Calculated properties

Lu (P63/mmc) (-1% uniaxial strain along [0001]) was studied in PET-OMAD-S (machine-learned potential), where its lowest optical phonon at the zone centre (negative if imaginary) equals 66.68 cm⁻¹.
Within PBEsol, LuH2 (Fm-3m) (on the lattice of LaH2) is found to have a mean distance to the nearest neighbour of 2.423 Å and a mean distance from the Lu site to its 8 nearest neighbours of 2.423 Å.
Within r²SCAN+rVV10, Cs2AgBiBr6 (I4/m) is found to have a density of 4.99 g/cm³, an energy above competing phases of -5 meV/atom and a cohesive energy of 2.92 eV/atom.
Within PBEsol, In2AlP3 (I-4m2) is found to have a lowest optical phonon at the zone centre (negative if imaginary) of 62.77 cm⁻¹, a mean lattice thermal conductivity at 300 K of 30.18 W/(m K), a lattice thermal conductivity across the c axis at 300 K of 33.68 W/(m K) and a mean lattice thermal conductivity at 300 K with a single isotope of each element of 30.26 W/(m K).
LaMnFeGe2 (Cmme) was studied in r2SCAN, where its largest atomic moment equals 3.75 μB, its magnetisation equals 0.00 T, its size of the spin polarisation at Fermi level equals 0.0 % and its lead of parallel spins over the best other order equals -48 meV per magnetic atom.
CsMn4AlAs4 (I-4m2) was studied in r²SCAN+rVV10, where its calculated least direct gap equals 0.14 eV.
Within r²SCAN+rVV10, Ba3Si4 (Immm) is found to have a formation energy of -0.52 eV/atom. When Ba3Si4 (P42/mnm) is measured, the formation enthalpy is -354.9 kJ/mol (powder, Knudsen effusion vapour pressures).
NaPF6 (R-3) was studied in r2SCAN, where its volume equals 12.6 Å³/atom. Experiment gives NaPF6 (Fm-3m) a volume of 13.79 Å³/atom (diffraction).